Crystal, Space group, System, Theory, Remark, Result, observed
AlOF, Pmmn, -, r2SCAN+rVV10, -, computed least direct gap 6.61 eV, -
KAgF2, Fd-3m, -, r2SCAN, -, net magnetic moment 0.00 μB per atom, -
Sn2SiO4, Ima2, -, HSE06, -, computed least direct gap 3.56 eV, -
HfTiN2, P-6m2, -, PBE, -, density of states within about 0.2 eV of the Fermi level 0.265 states/eV per atom; mean Fermi velocity 5.050 10⁵ m/s, -
NaAsF6, Cm, -, r2SCAN, -, net magnetic moment 0.00 μB per atom, -
NaLiPtSb, F-43m, -, r2SCAN+rVV10, -, volume 17.3 Å³ per atom, -
OsGa3(001) surface, P42/mnm, film 6.7 angstroms in thickness, r2SCAN, doubtful: it includes the strain energy of another functional's geometry, surface energy 2.05 J/m², -
YGaN2, P-4m2, "-3% (001) biaxial strain, out-of-plane dimension fixed", PBE0@PBE, -, computed smallest direct gap 3.973 eV, -
In2SeS, R3m, "freestanding sheet, 1-layer-thick film", PET-OMat-S+D3(BJ) (machine-learned potential), -, cleavage energy 0.30 J/m², -
Cs2TlBF6, Fm-3m, -, HSE06, -, computed band gap 6.50 eV, -
AgCuAl, P3m1, -, PET-OMat-S (machine-learned potential), -, bulk modulus 107 GPa, -
YGa2, P6/mmm, -, PBEsol, -, bulk modulus 82 GPa, -
RbLaSe2, R-3m, -, HSEsol, -, computed band gap 2.94 eV, -
TbAuZn, Pnma, -, PBE, 4f levels left out, computed band gap 0.00 eV, -
NiCrSe2, R3m, -, r2SCAN, -, largest atomic moment 3.01 μB; magnetisation 0.36 T; size of the spin polarisation at Fermi level 56 %; lead of parallel spins over the best other order 18 meV per magnetic atom, -
AlB2-type ZrB2, P6/mmm, -0.8% biaxial strain parallel to (11-20), PET-OMat-S (machine-learned potential), -, lowest optical phonon at the zone centre (negative if imaginary) 455.1 cm⁻¹, -
CaLa2Au3Sn3, R3m, -, r2SCAN, -, net magnetic moment 0.00 μB per atom, -
KAlSCl2, Ima2, -, r2SCAN, -, volume 28.3 Å³ per atom, -
TlBiTe2, R-3m, -, r2SCAN, -, net magnetic moment 0.00 μB per atom, -
LiSrZrNbO6, F-43m, -, LAK, doubtful, hole mass (harmonic mean over directions) 1.533 m_e, -
AgAl, I41/amd, -, PBEsol, -, volume 16.2 Å³ per atom, AgAl (R-3m): volume = 17.18 Å³/atom (diffraction)
Sb2SSeTe, R3m, -0.75% biaxial strain parallel to (0001), PBE+D3(BJ), doubtful, static dielectric constant 107.5, -
La2Ti3O9, P-3m1, -, r2SCAN, -, formation energy -3.52 eV per atom, -
tetragonal CrB, -, ISPIN = 1, r2SCAN, -, shear modulus 249 GPa; Young's modulus 594 GPa, -